DFT results

r²SCAN with the coupling to phonons predicts that Li₃Au₁₃ in No. 229 has a γ (r2SCAN) of 14.36 mJ/(mol K²).
PBEsol+D3(BJ) gives Ga₃AlP₃Sb in No. 160 a theoretical band gap E_g of 0.0 eV.
RS-DDH+SOC gives Mg₅SSeTe₃ in No. 160 (+0.8% uniaxial strain along [0001]) a theoretical lowest direct bandgap of 2.650 eV.
PET-OMat-S (machine-learned potential) predicts that CdHgZn₂Te₄ in No. 82 has an isotropic aggregate V_S of 1.701 km/s and a Debye temperature (elastic) of 176.6 K.
r²SCAN and r²SCAN+U predicts that CoInTeO₆ in No. 149 (remark: signs depend on the cell's orientation) has a linear EO (Pockels) coefficient r22 of 1.02 pm/V and a linear EO (Pockels) coefficient r41 of -0.19 pm/V.
DFT (r2SCAN) gives Ca₃MgIn₁₂ in No. 123 a Ca 3d contribution to N(E_F) in states per eV per Ca atom of 0.38, an In 5s contribution to N(E_F) in states per eV per In atom of 0.094 and an In 5p contribution to N(E_F) in states per eV per In atom of 0.30.
r²SCAN+U predicts that SrV₂O₄ in No. 14 has a formation energy per atom of -2.7 eV atom⁻¹.
DFT (r2SCAN) predicts that LaCuPuS₄ in No. 2 has a magnetization of 0.39 T.
DFT (r2SCAN) predicts that LaAgZn in No. 12 (remark: metallic, and in good metals electrons carry most of the heat) has a bulk modulus divided by modulus of rigidity of 3.81, a compressional wave velocity of 3.24 km/s, a speed of sound (transverse waves) of 1.43 km/s, an average sound speed v_avg of 1.61 km/s, a T_D of 168 K and a minimum phonon thermal conductivity of 0.42 W/m·K.
r²SCAN+rVV10 gives beta-GaSe a shear modulus of elasticity of 19.9 GPa, a Young's modulus of elasticity of 49.3 GPa, a ν of 0.24, a density of 5.02 g/cc, a B of 26.8 GPa and an A^U of 3.3. Measurements on it find a density of 5.03 g/cm³ (hexagonal). Measurements on GaSe (P-6m2) find a bulk modulus of 34 GPa (give or take 2, by compression).
r²SCAN+U predicts that Ba4Fe2PtO10 in Cmce has a theoretical E_g (direct) of 0.49 eV and a theoretical E_g^SOC of 0.39 eV.
DFT (r2SCAN) gives La₂Ag₅Zn₁₂ in No. 166 a La 5d contribution to N(E_F) in states per eV per La atom of 1.15, a La 4f contribution to N(E_F) in states per eV per La atom of 0.11, an Ag 4d contribution to N(E_F) in states per eV per Ag atom of 0.044 and a Zn 3d contribution to N(E_F) in states per eV per Zn atom of 0.008.
DFT (r2SCAN) gives Cm₄SiS₃ in No. 139 an intraband plasma frequency of 3.11 eV, a square root of the mean-square Fermi velocity of 4.85 ×10⁵ m/s, a product of electrical resistivity ρ and carrier mean free path λ of 26.4 ×10⁻¹⁶ Ω m², a ħω_p,min of 3.10 eV, a maximum plasma frequency of 3.12 eV and a resistivity scaling figure of merit ρλ for the best axis of 24.6 ×10⁻¹⁶ Ω m².
DFT (r2SCAN) gives Hf2Al in P63/mmc a bare Drude plasma energy of 3.82 eV, a lowest unscreened intraband plasma energy over electric-field directions of 3.55 eV, a lowest volume plasmon energy E_p of 16.71 eV, a solar-weighted absorptance of an optically thick sample of 47 %, a fraction of daylight transmitted by a 10-nm-thick film of 24 % and a width of the hyperbolic region of 0.00 eV.
DFT (r2SCAN) predicts that SmIrGe₂ in No. 71 has a Sm 5d contribution to N(E_F) in states per eV per Sm atom of 0.41, an Ir 5d contribution to N(E_F) in states per eV per Ir atom of 0.32, a Ge 4s contribution to N(E_F) in states per eV per Ge atom of 0.022 and a Ge 4p contribution to N(E_F) in states per eV per Ge atom of 0.20.
r²SCAN+U+rVV10 gives NiSb₂F₁₂ in No. 2 a specific heat at constant volume at 298 K of 0.565 kJ/(kg K).
DFT (LDA) gives Sb₂O₃ in No. 14 (-3.6% biaxial strain in the (010) plane) an average volume per atom of 15 Å³ per atom. In experiments on unstrained Sb2O3 (Fd-3m), the volume is 17.10 Å³/atom (diffraction).
DFT (r2SCAN) predicts that Pd₂AuGa in No. 123 has a Pd-site V_zz of -7.91 ×10²¹ V/m², a η_Q(Pd) of 0.20, a magnitude of C_Q(Pd) of 126 MHz, a highest Pd NQR frequency of 37.6 MHz, a Ga-site V_zz of -1.62 ×10²¹ V/m² and a η_Q(Ga) of 0.00.
r²SCAN0 predicts that antifluorite Na₂O has a formation energy per atom of -1.3 eV atom⁻¹. Measurements on it find a formation enthalpy of -415.9 kJ/mol (298 K).
r²SCAN+rVV10 gives Ba₂GeS₄ in No. 40 a convex hull distance ΔE_hull of 50 meV atom⁻¹, an E_coh per atom of 4.66 eV atom⁻¹ and a density of 3.95 g/cc. Experimentally, Ba2GeS4 (orthorhombic, Pnma) has a density of 4.19 g/cm³ (calculated from X-ray cell).
DFT (r2SCAN) predicts that trigonal BaSi2 in P-3m1 (-2.25% biaxial strain in the (11-20) plane) has an average volume per atom of 25 Å³ per atom. Measurements on unstrained BaSi2 (P-3m1) find a volume of 25.20 Å³/atom (diffraction).
r²SCAN+U predicts that Fe₅Nb(PO₄)₆ in No. 1 has a C45 of -8.5 GPa, a C46 of 1.1 GPa and a C56 of 6.0 GPa.
DFT (r2SCAN) gives Ti2ZnAl3 in Cmmm a C11 of 210 GPa, a C12 of 66.0 GPa, a C13 of 76.6 GPa, a C22 of 227 GPa, a C23 of 70.6 GPa and a C33 of 192 GPa.
r²SCAN+rVV10 predicts that CsInBr₄ in No. 62 has a convex hull distance ΔE_hull of 41 meV atom⁻¹, an E_coh per atom of 2.94 eV atom⁻¹ and a density of 3.99 g/cc.